Simulation summary

| Crystal | Symmetry | Case | Method | Remark | Result | experiment |
|---|---|---|---|---|---|---|
| W2IrPt | Pmmm | - | r²SCAN | metallic, and in good metals electrons carry most of the heat | Wiedemann–Franz estimate of κe at room temperature 37 W m⁻¹ K⁻¹; K/G 1.81; longitudinal wave velocity 5.31 km/s; transverse sound velocity 2.99 km/s; Debye velocity 3.33 km/s; T_Debye 401 K; minimum lattice thermal conductivity 1.0 W m⁻¹ K⁻¹ | - |
| PdCuTeO6 | No. 15 | 600 K | r²SCAN | - | lattice thermal conductivity along the a axis 5.7 W m⁻¹ K⁻¹; b-axis lattice thermal conductivity 6.2 W m⁻¹ K⁻¹; κL,c 2.9 W m⁻¹ K⁻¹ | - |
| WMnSr2O6 | No. 14 | under biaxial strain of +0.8% in the (100) plane | PBEsol | not the ground state | maximum site-projected spin moment 4.149 μB; strain energy 1.103 meV/atom; mean in-plane normal stress in the tension-positive convention 1.762 GPa | unstrained WMnSr2O6 (P21/c): ordered moment 4.54 μB (for Mn, 2.4 K, neutron powder diffraction) |
| NbO5P | No. 33 | - | HSE06 | - | ε∞ 3.56; refr. index 1.89; birefringence 0.098; optical reflectivity at photon energies below Eg 0.094; electronic polarizability αe 11.2 Å³ per formula unit | - |
| Mg4Ge3Se5Te2 | No. 160 | under biaxial strain of -3% in the (0001) plane | mBEEF | - | hole conductivity effective mass (directional harmonic mean) 1.327 m0 | - |
| Mg4Li3NaF12 | No. 204 | - | r²SCAN | - | energy above hull (E_hull) 32 meV/atom; energy of cohesion 4.68 eV atom⁻¹; theoretical density 2.99 g/cc | - |
| TaKO3 | No. 65 | - | PBEsol | - | calculated Eg 2.18 eV | TaKO3 (Pm-3m): band gap 3.6 eV (n-type) |
| MnO2 | No. 60 | - | HSE06 | - | formation energy -1.60 eV atom⁻¹ | MnO2 (phase not stated): formation enthalpy -519.7 kJ/mol (298 K) |
| GaSe | P-6m2 | I on Se's site, site 2g at 0 0 0.35 | r2SCAN+rVV10 with HSE06 band edges | - | number of unpaired electrons in the +1 charge state 0.00; number of unpaired electrons in the 0 charge state 1; number of unpaired electrons in the -1 charge state 0.00 | - |
| V4Mo3Pt | P4/mmm | - | r²SCAN | - | N(EF) with SOC 0.65 per eV per atom | - |
| NbCs2SeS2 | No. 12 | - | HSE06 | - | calculated Eg 1.82 eV | - |
| PaK3Ge2Te6 | No. 12 | - | r2SCAN+rVV10 | - | energy above hull (E_hull) 20 meV/atom; energy of cohesion 3.56 eV atom⁻¹; theoretical density 5.14 g/cc; E_form (SOC) -0.835 eV atom⁻¹ | - |